DFT results

tetragonal BaRhCd2F (space group I4/mmm, tetragonal), wavelength: 633, thickness: 10 / r2SCAN, for the best-conducting or the mean polarisation / E_pl of the lowest plasmon mode (best-conducting or average polarization) 5.73 eV
rock-salt magnesium telluride / r2SCAN+rVV10 / density ρ 4.85 g/cm3 / decomposition energy (negative if stable) 36 meV per atom / cohesion energy 3.15 eV/atom [measured: MgTe (phase not stated): cohesive energy 571 kJ/mol (heats of formation); MgTe (wurtzite, P63mc): density 3.85 g/cm³]
La3AlS6 (space group Pnn2) / r²SCAN / net magnetic moment μ 0.0 μ_B/atom
monoclinic Mg2TeO4F2 (space group C2/m, monoclinic) / r²SCAN / atomic volume 12 Å^3/atom
GaAlSb2 (space group P-4m2) / GGA-PBEsol / hole eff. mass (directional harmonic avg.) 0.092 mₑ / Voigt–Reuss–Hill shear modulus 30.02 GPa / Young's modulus (Voigt–Reuss–Hill average) 75.74 GPa / single-crystal elastic constant C11 98.38 GPa / single-crystal elastic constant C12 21.58 GPa
hexagonal RaBa3Ta2O9 (space group P63/m, hexagonal) / r2SCAN+rVV10 / density ρ 7.18 g/cm3 / decomposition energy (negative if stable) -6 meV per atom / cohesion energy 6.64 eV/atom
tetragonal NbRhCoAl (space group P4mm, tetragonal) / r²SCAN / calculated bandgap energy 0.0 eV
hexagonal Sc3PtBe3Si2 (space group P-62m, hexagonal) / r²SCAN / net magnetic moment μ 0.0 μ_B/atom
tetragonal LiBGeSe4 (space group I-4, tetragonal) / LDA / atomic volume 22 Å^3/atom
tetragonal Gd2Ni3B3C2 (space group P4/nmm, tetragonal) / r²SCAN / incompressibility 178 GPa
trigonal Zn2STe (space group P3m1, trigonal), (0001) in-plane biaxial strain of -3% / GGA-PBEsol / a-axis lattice constant 3.915 Å / unit cell dimension c 6.766 Å / density ρ 5.371 g/cm3 / average distance from each atom to its closest neighbor 2.373 Å / minimum first-shell coordination distance d_min of Te 2.535 Å / maximum distance from Te to its first-shell neighbors 2.621 Å
hexagonal Ga2TeSe (space group P-6m2, hexagonal), 30% unlike-species pairs, P-6m2 ordering / vdW-DF-C09 (remark: doubtful: the gap is so narrow that the bands may be crossed or inverted) / calculated bandgap energy 0.1 eV [measured: GaTe0.5Se0.5 (alloy, monoclinic, C2/m): band gap 1.8 eV (nanostructure, photoluminescence)]
tetragonal ThGeSe (space group I4/mmm, tetragonal) / PBEsol with the coupling to phonons / electronic heat capacity coefficient γ_el 2.37 mJ/(mol K²)
orthorhombic PtZnIn2 (space group Cmcm, orthorhombic) / r²SCAN / density ρ 10.24 g/cm3 / decomposition energy (negative if stable) 130 meV per atom / cohesion energy 3.32 eV/atom / total density of states (TDOS) at E_F 0.30 per eV per atom
cubic K2SnSeO6 (space group Fm-3m, cubic), temperature: 300 / PET-OMAD, anharmonic (SCPH), static frequency at 300 K, on a structure that the potential relaxed and DFT didn't / static frequency of the lowest-lying zone-centre optic mode at 300 K by SCPH with a machine-learning interatomic potential 85 cm^-1
orthorhombic LaThPbSb (space group Pmm2, orthorhombic) / r²SCAN / density ρ 8.41 g/cm3 / decomposition energy (negative if stable) 12 meV per atom / cohesion energy 4.81 eV/atom / total density of states (TDOS) at E_F 0.22 per eV per atom
tetragonal Ba2TiMoO6 (space group P4/mmm, tetragonal), double counting: following, kelvin: 600 / PBEsol+DMFT at 600 K, paramagnetic / DMFT gap in the paramagnetic phase 0.0 eV / effective mass enhancement from dynamical mean-field theory 2.4 / γ_DMFT per f.u. 22.8 mJ/(mol K²) / largest long-time local moment (z component, paramagnetic DMFT) 1.2 μ_B / largest DMFT instantaneous on-site magnetic moment (z component) 1.98 μ_B
YAg2ScF12 (space group P-1) / r2SCAN+rVV10 / density ρ 4.32 g/cm3 / cohesion energy 4.35 eV/atom
tetragonal Fe6NiPt (space group P4/mmm, tetragonal), (2,2) superlattice / WC / DOS near E_F (about ±0.4 eV) 1.056 states/eV per atom / spin polarisation of the electronic states near the Fermi level -41.33 % / maximum local spin moment 2.751 μ_B
Cs5MnO4 (space group P-1) / r²SCAN / maximum on-site magnetic moment 2.98 μ_B / spontaneous magnetization 0.00 T / energy gain of the FM state over the most stable alternative spin configuration -25 meV per magnetic atom
trigonal InAlN2 (space group P3m1, trigonal), (0001) in-plane biaxial strain of -0.8% / r²SCAN / calculated bandgap energy 1.3 eV [measured: Al0.5In0.5N (alloy, wurtzite, P63mc): optical gap 2.56 eV (film, sputtered on sapphire, degenerate n-type 10^20-10^21 cm-3, Burstein-Moss shifted)]
Ta6AsSe3 (space group P21/m) / r²SCAN / E_f -0.5 eV/atom
ZnNbN2 (space group R3m) / r²SCAN / density ρ 6.88 g/cm3 / decomposition energy (negative if stable) 141 meV per atom
sulvanite-type copper tantalum selenide / r²SCAN / electronic contribution to the dielectric constant from r2SCAN 6.58
monoclinic CsMnCrI6 (space group C2, monoclinic) / r2SCAN+U / density ρ 4.47 g/cm3 / decomposition energy (negative if stable) 139 meV per atom
Ge5SiN8 (space group I-4), neutral Ge vacancy (site 1 of 2), 28-atom cell, from the pure elements / LDA (remark: doubtful: it includes the strain energy of another functional's geometry) / formation energy 9.2 eV
hexagonal silicon phosphide (SiP) (space group P63/mmc, hexagonal) / r2SCAN+rVV10 / atomic volume 21 Å^3/atom [measured: SiP (Cmc21): volume 20.64 Å³/atom (293 K, diffraction)]
PbBI5 (space group I-4) / r2SCAN+rVV10, averaged at 300 K / average hole effective mass 0.40 mₑ
monoclinic KBiP2S6 (space group P21, monoclinic) / r2SCAN with spin-orbit coupling / valley splitting at the valence band maximum (r2SCAN) 0.000 meV
monoclinic Li2NiCoO4 (space group P2/m, monoclinic) / r²SCAN / atomic volume 8 Å^3/atom
hexagonal lanthanum oxysulfide (space group P-3m1, trigonal) / r²SCAN / electronic contribution to the dielectric constant from r2SCAN 4.87 [measured: electronic permittivity 4.67]
hexagonal Zr5Pb3O (space group P63/mcm, hexagonal) / r²SCAN / bulk resistivity at room temperature 102 μΩ-cm